HSE gives hafnium zirconium iridium antimonide (HfZrIr₂Sb₂) (Pm, No. 6) a calculated band gap of 2.03 eV.

r2SCAN+rVV10 gives Ag3BiSe3 (R-3) a density-of-states mass of conduction electrons of 1.0 m₀, an effective DOS N_c (T = 300 K) of 2.5e+19 cm⁻³, an energy separation to the next conduction band of 0.44 eV, a m_h of 0.74 m₀, a m_dh* of 2.6 m₀ and an effective density of states at the valence band edge at 300 K of 1.1e+20 cm⁻³.

r²SCAN predicts that AgCNS (Cm, No. 8) has an atomic volume of 22.7 Å3/atom. Measurements on AgCNS (C2/c) find a volume of 17.71 Å³/atom (diffraction).

r2SCAN+rVV10 predicts that YPt₃ (100) on top of CaO₂ (001) has a minimum distance across the interface d_min of 2.00 Å and an interface dipole of 0.16 eV.